At the HSE06 level, a magnesium–silicon defect pair (Mg_Si–Si_C) in 4H-SiC shows a binding energy of the complex ((Mg_Si–Si_C) (q = +3) from Mg_Si (q = +1) + Si_C (q = +1) + h⁺, positive if bound) of 4.20 eV, a binding energy of the complex ((Mg_Si–Si_C) (q = 0) from Mg_Si (q = 0) + Si_C (q = 0), positive if bound) of 1.61 eV, a binding energy of the complex ((Mg_Si–Si_C) (q = -1) from Mg_Si (q = -1) + Si_C (q = 0), positive if bound) of 0.82 eV and a binding energy of the complex ((Mg_Si–Si_C) (q = -2) from Mg_Si (q = -2) + Si_C (q = 0), positive if bound) of -0.40 eV. According to r2SCAN+rVV10, BaSiP2 (C2/c) (at 300 K) has a κ_L along a of 1.3 W m⁻¹ K⁻¹, a lattice contribution to the b-axis thermal conductivity of 1.3 W m⁻¹ K⁻¹ and a κ_L,c of 0.69 W m⁻¹ K⁻¹. According to r2SCAN, the Ba-La-Pd-Au compound BaLaPd6Au4 (Immm, no. 71) has a density of electronic states g(E) within roughly 0.4 eV on either side of the Fermi level of 0.416 states/eV per atom, a VRH shear modulus G of 46.37 GPa, an E_VRH of 123.1 GPa, a ν_VRH of 0.327, a polycrystalline longitudinal sound velocity of 3.913 km s⁻¹ and a v_t (polycrystal) of 1.982 km s⁻¹. According to r2SCAN+rVV10 with HSE06 band edges, promethium on the calcium site in Ca-Ag-Bi compound CaAgBi (P63mc, no. 186) (under the most favorable growth conditions for the defect) has a defect formation energy of the +1 charge state for E_F at the valence band edge of 0.78 eV and a defect formation energy of the 0 charge state for E_F at the valence band edge of 0.90 eV. According to r2SCAN+rVV10, Co2Sn13 (P-1) has an elongation of the equilibrium morphology of 1.07, a flatness of the minimum-surface-energy crystal shape of 1.09, a fraction of the Wulff shape covered by the predominant {hkl} family of 19 %, a surface energy weighted by Wulff facet area fractions of 0.67 J m⁻², a nanoparticle formation energy (size 5 nm) of 0.226 eV/atom and a Wadell sphericity of the Wulff polyhedron of 0.92. At the r2SCAN level, the La-Mg-Pd compound La2Mg3Pd2 (C2/m, no. 12) shows an elastic stiffness constant C44 of 42.4 GPa, an elastic stiffness constant C55 of 25.7 GPa, an elastic stiffness constant C66 of 22.9 GPa, an elastic stiffness constant C15 of 2.9 GPa, an elastic stiffness constant C25 of -3.1 GPa and an elastic stiffness constant C35 of 2.2 GPa. At the SevenNet-l3i5+D3(BJ) (machine-learned potential) level, Zr2SiGeO8 (I-4m2, no. 119) shows a formation energy per atom of -2.85 eV/atom. According to r2SCAN+rVV10, ScSb3S6 (C2/m, no. 12) has a crystal density of 4.19 g/cc, a decomposition energy (negative if stable) of 80 meV atom⁻¹ and a cohesive energy E_c of 3.82 eV/atom. According to r2SCAN, the Y-Ag-In compound Y2AgIn (P4/mmm, no. 123) has an Y 4d contribution to N(E_F) in states per eV per Y atom of 0.92, an Ag 4d contribution to N(E_F) in states per eV per Ag atom of 0.066, an In 5s contribution to N(E_F) in states per eV per In atom of 0.020 and an In 5p contribution to N(E_F) in states per eV per In atom of 0.32. At the r2SCAN with HSE06 band edges level, a gallium vacancy defect in silver gallium aluminum oxide (Ag2GaAlO4) (P-3m1, no. 164) (remark: further charges may be stable) shows a (2-/+) defect level above the top of the valence band of 0.52 eV, a (2-/+) defect level below the bottom of the conduction band of 1.90 eV, a (3-/2-) defect level above the top of the valence band of 1.27 eV and a (3-/2-) defect level below the bottom of the conduction band of 1.16 eV. According to r2SCAN+rVV10, AgHgSBr (Pmma, no. 51) has a magnetic moment per atom of 0.00 Bohr magnetons per atom. At the r2SCAN+U level, PrCoO3 (R-3c) (remark: 4f moments left out) shows a magnetic moment per atom of 0.00 Bohr magnetons per atom. According to r2SCAN, antiperovskite Ca3BiN (Pm-3m) has a rate of change of band-gap energy with temperature at 300 K of 0.10 meV/K, a zero-point renormalization of the band gap of -29 meV, an E_g(300 K) − E_g(static lattice) of -1 meV, a change in band gap from 0 to 300 K of 28 meV and an average electronic dielectric constant of 9.70. At the r2SCAN level, magnesium vanadium nitride (Mg2VN3) (Cmc21, no. 36) shows a band-gap shift per unit pressure of -0.9 meV/GPa, a calculated V(dE_g/dV) of 0.12 eV, a calculated rate of change of the minimum vertical gap with the natural logarithm of volume of -1.12 eV and a bulk modulus of 129 GPa. According to r2SCAN+rVV10, amorphous Ga35Si30W20Zn15 oxide (remark: a learned potential made the glass) has a mass per unit volume of 4.342 g/cc, a modulus of elasticity in tension of 56.8 GPa, a mean coordination of the cations of 4.32, a mean bond length of 1.809 Å and a formation energy per atom of -2.29 eV/atom. According to HSE06, post-perovskite MgGeO3 (Cmcm, no. 63) has a calculated E_g^dir of 4.754 eV. In experiments on MgGeO3 (Pbca), the optical gap is 5.68 eV (polycrystal, 295 K, diffuse reflectance). At the r2SCAN+rVV10 level, Tb6CoTe2 (Pmc21) (no spin) shows an atomic volume of 26.1 Å3/atom. At the r2SCAN+rVV10 level, a WTe2 (001) (Pmn21)/Y2Ge2O7 (100) (P43212) junction shows a smallest cross-interface atomic separation of 2.95 Å and an interface dipole potential of -0.53 eV. At the r2SCAN+rVV10 level, C18H32N4O4 (P-1, no. 2) shows a shear modulus of elasticity of 5.6 GPa, a modulus of elasticity in tension of 14.3 GPa, a negative ratio of transverse to axial strain of 0.29, a crystal density of 1.26 g/cc, a bulk modulus of 10.4 GPa and an elastic anisotropy index Aᵁ of 4.1. According to r2SCAN+rVV10, Sr4SeS3 (C2/m, no. 12) (at 600 kelvin) has a frequency ω at which the normalized cumulative κ_L of 100 nm grains reaches 50% of 71 cm-1 and a frequency ω at which the normalized cumulative κ_L of 100 nm grains reaches 90% of 130 cm-1. According to PET-OMat-S (machine-learned potential), NiCo2Cd3 (P4/mmm) (remark: without LO-TO splitting) has a highest Γ-point phonon frequency of 202 cm-1. According to HSE06, the (010) face of rubidium beryllium fluoride (Rb2BeF4) (Pnma, no. 62) (top layer F, then Rb2BeF2, from the bulk band edges) has a conduction band minimum below the vacuum level of 0.03 eV. At the a learned potential level, Ge0.34Te0.66 glass shows a density (d) of 5.308 g/cc, a number density of 29.35 atoms/nm³ and an average coordination of 2.797. At the r2SCAN level, strontium plutonium niobium oxide (SrPuNbO6) (P-31c, no. 163) shows a formation energy per atom of -3.09 eV/atom.